Computed values

Crystal  Space group  Theory  Remark  Result  expt.
NbCaO3  I4/mcm, tetragonal  HISS  -  calculated energy gap 0.00 eV  -
bismuthinite (Bi2S3)  -  optB88-vdW, under hydrostatic pressure  -  incompressibility 33 GPa  bulk modulus = 36.6 GPa (pressure-volume equation of state)
amorphous La54Hf24Al22 oxynitride with 48% N  -  r2SCAN+rVV10  a learned potential made the glass  phonon heat capacity Cv(100 K) in the harmonic approximation 0.150 kJ/(kg K); phonon heat capacity Cv(150 K) in the harmonic approximation 0.212 kJ/(kg K); phonon heat capacity Cv(200 K) in the harmonic approximation 0.258 kJ/(kg K); phonon heat capacity Cv(250 K) in the harmonic approximation 0.292 kJ/(kg K); phonon heat capacity Cv(300 K) in the harmonic approximation 0.316 kJ/(kg K); phonon heat capacity Cv(400 K) in the harmonic approximation 0.347 kJ/(kg K)  -
IrRh9V2  P4/mmm, tetragonal  DFT (r2SCAN)  -  interband ε2 at 0.5 eV 170; interband ε2 at 0.75 eV 111; interband ε2 at 1 eV 96; interband ε2 at 1.25 eV 78; interband ε2 at 1.5 eV 63; interband ε2 at 2 eV 50  -